Calculated properties

Pd2Cl5F3 (#8), -2.4% biaxial strain parallel to (001) by DFT (PBEsol) -> V/N 18.3 Å³/atom
cesium copper bromide (Cs2CuBr7) (#139) by r2SCAN+rVV10 -> V/N 33.8 Å³/atom
Sr-Zn compound SrZn12 (#139) by r2SCAN meta-GGA -> V/N 15.9 Å³/atom
ScTiAg (P4/nmm) by r2SCAN meta-GGA -> V/N 19.2 Å³/atom
CaC2-type CeC2 by r2SCAN meta-GGA -> V/N 15.5 Å³/atom [experimental value: volume 16.21 Å³/atom (diffraction)]
titanium tungsten oxide (TiW2O7) (#14) by r2SCAN+U+rVV10 -> V/N 11.3 Å³/atom
K3Eu(AsO4)2 (P21/m) by r2SCAN meta-GGA -> V/N 15.5 Å³/atom
copper indium telluride (CuInTe2) (#31) by r2SCAN+rVV10 -> V/N 29.9 Å³/atom [experimental value: CuInTe2 (I-42d): volume 29.33 Å³/atom (diffraction)]
yttrium rhenium phosphide (YRe4P2) (#136) by r2SCAN meta-GGA -> V/N 15.5 Å³/atom
barium bismuth nitride (Ba6Bi3N2) (#139), -1% uniaxial strain parallel to [110] by PET-MAD-S 1.6 (machine-learned potential) -> V/N 37.3 Å³/atom
francium silver americium iodide (Fr2AgAmI6) (#225) by r2SCAN+rVV10 -> V/N 44.0 Å³/atom
zinc manganese bromide (ZnMnBr4) (#166) by r2SCAN+U+rVV10 -> V/N 25.9 Å³/atom
rocksalt InSe, +2.25% biaxial strain parallel to (001) by optB88-vdW (remark: doubtful: the k-mesh, or the interpolation on it, may be too coarse) -> V/N 27.0 Å³/atom
Ni-Cu-Sn compound Ni3CuSn2 (#191) by N12 -> V/N 15.7 Å³/atom
Th-Pt-In-Sn compound ThPt15In2Sn2 (#123) by r2SCAN meta-GGA -> V/N 16.8 Å³/atom
Na3HF2 (#71), -0.8% uniaxial strain parallel to [001] by DFT-LDA -> V/N 11.8 Å³/atom
Ga3Sn2 (R-3m) by r2SCAN meta-GGA -> V/N 22.5 Å³/atom
lanthanum indium oxide (La2InO2) (#139) by r2SCAN meta-GGA -> V/N 23.8 Å³/atom
Pb3GeSi10 (R3m) by r2SCAN meta-GGA -> V/N 24.0 Å³/atom
Mg2Pb2SSe3 (#99), under 6 GPa pressure by DFT (PBEsol) -> V/N 22.1 Å³/atom
titanium chromium niobium oxide (TiCr2NbO8) (#21) by SOGGA -> V/N 11.3 Å³/atom
yttrium magnesium copper germanide (Y2MgCu4Ge4) (#71) by r2SCAN meta-GGA -> V/N 17.1 Å³/atom
calcium-ferrite-type CaGa2O4 (Pnma) by r2SCAN+rVV10 -> V/N 10.2 Å³/atom [experimental value: CaGa2O4 (P21/c): volume 13.29 Å³/atom (diffraction)]
Mn4GeC2As (#187) by r2SCAN meta-GGA -> V/N 11.4 Å³/atom
ZnSbSe2I (#12) by r2SCAN meta-GGA -> V/N 27.1 Å³/atom
FeLi2SiS4 (#31) by r2SCAN meta-GGA -> V/N 19.4 Å³/atom
MoMnGe (P-62m) by PET-OMat-S (machine-learned potential) (remark: doubtful: it relaxed to a cell whose proportions differ from the given one's by over 8%) -> V/N 14.1 Å³/atom
bismuth nickel technetium oxide (Bi2NiTcO6) (#14) by r2SCAN+U -> V/N 12.3 Å³/atom
barium copper manganese fluoride (Ba2CuMn2F14) (#15) by r2SCAN+U -> V/N 14.3 Å³/atom
Au-Be compound Au4Be3 (#139) by r2SCAN meta-GGA -> V/N 13.5 Å³/atom
cesium lead bromide (CsPbBr3) (#140) by SevenNet-0 (machine-learned potential) -> V/N 42.0 Å³/atom [experimental value: CsPbBr3 (Pnma): volume 39.83 Å³/atom (diffraction)]
zirconium telluride (Zr5Te) (#12) by r2SCAN meta-GGA -> V/N 22.9 Å³/atom